tetragonal BaLaMg₂Rh [P4/mmm, tetragonal] by r²SCAN => distance to the convex hull 41 meV/atom, crystal binding energy relative to isolated atoms 3.33 eV atom⁻¹, total DOS at the Fermi energy 0.62 per eV per atom, Sommerfeld parameter γ from the bare DOS at E_F 7.25 mJ/(mol K²), mass per unit volume 4.66 g/cm³
monoclinic Y₂RhCu₂ [C2/m, monoclinic] by r²SCAN => distance to the convex hull 60 meV/atom, crystal binding energy relative to isolated atoms 4.73 eV atom⁻¹, total DOS at the Fermi energy 0.50 per eV per atom, Sommerfeld parameter γ from the bare DOS at E_F 5.90 mJ/(mol K²), mass per unit volume 6.90 g/cm³
orthorhombic Sc₄C₂P [Cmcm, orthorhombic] by r²SCAN => distance to the convex hull 0.0 meV/atom, crystal binding energy relative to isolated atoms 5.94 eV atom⁻¹, total DOS at the Fermi energy 0.16 per eV per atom, Sommerfeld parameter γ from the bare DOS at E_F 2.59 mJ/(mol K²), mass per unit volume 3.55 g/cm³
InTi3S6 [R-3] by r²SCAN => distance to the convex hull 38 meV/atom, crystal binding energy relative to isolated atoms 4.80 eV atom⁻¹, total DOS at the Fermi energy 0.38 per eV per atom, Sommerfeld parameter γ from the bare DOS at E_F 9.1 mJ/(mol K²), mass per unit volume 3.22 g/cm³
MoGaAl4 [Cmc21] by r²SCAN => distance to the convex hull 104 meV/atom, crystal binding energy relative to isolated atoms 3.95 eV atom⁻¹, total DOS at the Fermi energy 0.28 per eV per atom, Sommerfeld parameter γ from the bare DOS at E_F 3.96 mJ/(mol K²), mass per unit volume 4.95 g/cm³
YCr6Ge6 [Amm2] by r²SCAN => distance to the convex hull 0.0 meV/atom, crystal binding energy relative to isolated atoms 3.91 eV atom⁻¹, total DOS at the Fermi energy 0.31 per eV per atom, Sommerfeld parameter γ from the bare DOS at E_F 9.6 mJ/(mol K²), mass per unit volume 6.75 g/cm³; vs measured: YCr6Ge6 (P6/mmm): Sommerfeld coefficient 66 mJ/(mol K²) (at low temperatures, by heat-relaxation calorimetry, on a single crystal)
La3RhSn3Ge2 [P-62m] by r²SCAN => distance to the convex hull 77 meV/atom, crystal binding energy relative to isolated atoms 4.67 eV atom⁻¹, total DOS at the Fermi energy 0.74 per eV per atom, Sommerfeld parameter γ from the bare DOS at E_F 15.66 mJ/(mol K²), mass per unit volume 7.49 g/cm³, formation enthalpy with spin-orbit coupling -0.803 eV atom⁻¹
orthorhombic Hf₂Pd₃Pt₃ [Pmmm, orthorhombic] by r²SCAN => distance to the convex hull 0.0 meV/atom, crystal binding energy relative to isolated atoms 6.29 eV atom⁻¹, total DOS at the Fermi energy 0.09 per eV per atom, Sommerfeld parameter γ from the bare DOS at E_F 1.76 mJ/(mol K²), mass per unit volume 16.45 g/cm³, formation enthalpy with spin-orbit coupling -1.017 eV atom⁻¹
Ba4Se2BrCl [P2/m] by r²SCAN+rVV10 => distance to the convex hull 31 meV/atom, crystal binding energy relative to isolated atoms 4.37 eV atom⁻¹, total DOS at the Fermi energy 0.43 per eV per atom, Sommerfeld parameter γ from the bare DOS at E_F 8.08 mJ/(mol K²), mass per unit volume 4.96 g/cm³
rhombohedral Co₂FeRhSe₆ [R3, rhombohedral] by r²SCAN => distance to the convex hull 105 meV/atom, crystal binding energy relative to isolated atoms 3.78 eV atom⁻¹, total DOS at the Fermi energy 0.25 per eV per atom, Sommerfeld parameter γ from the bare DOS at E_F 5.9 mJ/(mol K²), mass per unit volume 7.17 g/cm³
trigonal AlCrAsO₆ [P-31c, trigonal] by r²SCAN+U => distance to the convex hull 98 meV/atom, total DOS at the Fermi energy 0.22 per eV per atom, Sommerfeld parameter γ from the bare DOS at E_F 4.68 mJ/(mol K²), mass per unit volume 5.06 g/cm³
cubic Ba₂MnCmO₆ [Fm-3m, cubic] by r²SCAN+U => distance to the convex hull 33 meV/atom, total DOS at the Fermi energy 0.23 per eV per atom, Sommerfeld parameter γ from the bare DOS at E_F 0.66 ×10⁻⁴ k_B/K per atom, mass per unit volume 7.87 g/cm³, total magnetic moment 9 μB per formula unit, formation enthalpy with spin-orbit coupling -2.839 eV atom⁻¹
rhombohedral Sc₃MgPd₄ [R-3m, rhombohedral] by r²SCAN => distance to the convex hull 0.0 meV/atom, crystal binding energy relative to isolated atoms 4.65 eV atom⁻¹, total DOS at the Fermi energy 0.58 per eV per atom, Sommerfeld parameter γ from the bare DOS at E_F 10.88 mJ/(mol K²), mass per unit volume 6.98 g/cm³
orthorhombic Zn₂Ga₁₀Sn [Fmmm, orthorhombic] by r²SCAN => distance to the convex hull 165 meV/atom, crystal binding energy relative to isolated atoms 2.50 eV atom⁻¹, total DOS at the Fermi energy 0.37 per eV per atom, Sommerfeld parameter γ from the bare DOS at E_F 11.4 mJ/(mol K²), mass per unit volume 6.47 g/cm³, formation enthalpy with spin-orbit coupling 0.166 eV atom⁻¹
monoclinic YCuSi₂ [P2₁/m, monoclinic] by r²SCAN => distance to the convex hull 50 meV/atom, crystal binding energy relative to isolated atoms 4.95 eV atom⁻¹, total DOS at the Fermi energy 0.16 per eV per atom, Sommerfeld parameter γ from the bare DOS at E_F 1.52 mJ/(mol K²), mass per unit volume 5.14 g/cm³
monoclinic La₆Rh₃Ag [P2₁/m, monoclinic] by r²SCAN => distance to the convex hull 17 meV/atom, crystal binding energy relative to isolated atoms 4.86 eV atom⁻¹, total DOS at the Fermi energy 0.59 per eV per atom, Sommerfeld parameter γ from the bare DOS at E_F 13.9 mJ/(mol K²), mass per unit volume 6.91 g/cm³